LiCu3HfSe4 (P-43m) by r2SCAN shifted to the HSE06 gap -> RI (long-wavelength limit) 2.49, optical permittivity ε_opt 6.19, real part of the complex refractive index at 589 nm 2.66, Abbe number (νd) 10, direct optical absorption onset E_onset at 1 μm⁻¹ 2.90 eV, calculated absorption edge offset above Eg 0.15 eV
Ba4HfRu3O12 (R-3m), (0001) surface, ending in 3 O over Ba and Ru, from the bulk band edges by HSE06 -> surface ionization potential 5.39 eV
Sb2Se2Te (C2/m) by SCAN+rVV10 -> volume 28.9 Å³/atom [observed: Sb2Se2Te (R3m): volume 28.79 Å³/atom (diffraction)]
trigonal YAg3Zn8 (P3m1) by r²SCAN -> average QTAIM charge of Y 1.61 e, average QTAIM charge of Ag -0.22 e, average QTAIM charge of Zn -0.12 e
cubic ErPd2In (Fm-3m) by r²SCAN -> λ_dip (reflectance) 440 nm, reflectivity at the bottom of the spectral dip 21 %
tetragonal CeCu2Ge2 (I4/mmm) by r²SCAN -> imaginary part of the interband dielectric function at 3 eV 13, imaginary part of the interband dielectric function at 5 eV 10
cubic NaPb2IO6 (Fm-3m) by r²SCAN -> formation energy from the elements -1.04 eV/atom
Sr2MgIn3Ga4 (P-4m2) by r²SCAN -> CIELAB lightness 81, CIELAB red-green coordinate a* 1, b* value 0.00, CIELAB chroma 1
tetragonal Ag6GaSn (P4/mmm) by r²SCAN -> N_4d(EF) of Ag in states/(eV·Ag atom) 0.056, N_4s(EF) of Ga in states/(eV·Ga atom) 0.12, N_4p(EF) of Ga in states/(eV·Ga atom) 0.55, N_5s(EF) of Sn in states/(eV·Sn atom) 0.093, N_5p(EF) of Sn in states/(eV·Sn atom) 0.64
orthorhombic Al5Si (Cmmm) by r²SCAN -> modulus of rigidity 31.5 GPa, E 84.9 GPa, Poisson's ratio σ 0.35, theoretical density 2.91 g/cm3, K 91.6 GPa, universal anisotropy index A^U 0.23
cubic MgMn7O12 (Pa-3) by r2SCAN+U -> theoretical density 4.79 g/cm3
HfFe3Zn9 (C2/m) by r²SCAN -> average QTAIM charge of Hf 1.55 e, average QTAIM charge of Fe -0.06 e, average QTAIM charge of Zn -0.15 e
tetragonal ordered Ga0.8Al0.2P0.8As0.2 (I-4m2) by r²SCAN -> calculated bandgap energy 1.72 eV
Cu2SnS3 (Imm2), at 3 GPa by HSE06 -> volume 19.6 Å³/atom [observed: Cu2SnS3 (Cc) at ambient pressure: volume 20.11 Å³/atom (diffraction)]
monoclinic TaNbN (Cm), -0.75% biaxial strain in the (001) plane by PET-OMAD-S (machine-learned potential) -> strain energy Es 1.665 meV/atom, avg. in-plane stress (+ = tension) -2.747 GPa
tetragonal Ca3W2N6 (I4/mmm) by r²SCAN -> bulk modulus K 153 GPa
tetragonal Mn6SnPo4 (I4/mmm) by r2SCAN+rVV10 -> formation energy from the elements -0.22 eV/atom
monoclinic Mg7Sn5 (C2/m) by r²SCAN -> Re(ε) at 633 nm 16, dielectric loss factor ε″ at 633 nm wavelength 18
orthorhombic CeSi2P6 (Cmc2_1) by r²SCAN -> net magnetization 0.063 T
La2FeCrO6 (P21/c) by r2SCAN+U shifted to the HSE06 gap -> RI (long-wavelength limit) 2.22, optical permittivity ε_opt 4.95, real part of the complex refractive index at 589 nm 2.31, zero-frequency electronic birefringence Δn(0) 0.023, birefringence at a wavelength of 589 nm 0.026, Abbe number (νd) 18
Cu2Zn3 (Fdd2) by PBEsol (remark: without LO-TO splitting) -> highest-frequency Γ mode without LO–TO splitting 246 cm-1
Al0.8Zr0.2O1.6/4H-SiC gate stack by r2SCAN with hybrid band edges (remark: a learned potential made the glass; this method failed a lab check: barrier for electrons) -> ΔEc (barrier for electrons) 1.226 eV
rhombohedral Ba3Lu4O9 (R3), +0.75% shear strain between [1-100] and [0001] by r²SCAN -> lowest zone-centre optic mode frequency (negative when imaginary) 33.89 cm-1, average electronic part of the relative permittivity 4.011, zero-frequency electronic refractive index (directional average) 2.003
trigonal ordered Ga0.25Al0.75P (P3m1) by r2SCAN+rVV10 -> bulk modulus K 91 GPa
orthorhombic La3Ge5 (Fdd2) by r²SCAN -> average QTAIM charge of La 1.45 e, average QTAIM charge of Ge -0.87 e
hexagonal Ce2ReAl3 (P6_3/mmc) by r²SCAN -> shortest Al–Al bond length 2.67 Å, distance between the nearest rhenium and aluminum atoms 2.74 Å, distance between the nearest cerium and aluminum atoms 3.17 Å
orthorhombic DySBr (Pmmn) by HSE06 (remark: 4f levels left out) -> calculated bandgap energy 3.75 eV
HoPtAs (P63/mmc), neutral Ho vacancy by r²SCAN (remark: 4f moments left out) -> change in net magnetic moment per vacancy 0.00 μ_B
monoclinic La4Te3SeS3 (C2) by PET-OMAD-S+D3(BJ) (machine-learned potential) -> lowest zone-centre optic mode frequency (negative when imaginary) -37.76 cm-1
γ-UO3 (I4_1/amd) by r²SCAN -> formation energy from the elements -3.21 eV/atom [observed: UO3 (γ): formation enthalpy -1223.8 kJ/mol (298.15 K)]
hexagonal RuIr2Si2 (P-6m2) by r²SCAN -> theoretical density 12.18 g/cm3, formation energy with respect to competing phases 432 meV/atom, cohesive energy per atom 6.16 eV/atom, DOS at the Fermi level 0.54 per eV per atom
triclinic Ba3WO6 (P-1) by r²SCAN -> specific heat at constant volume at 298 K 0.301 kJ/(kg K)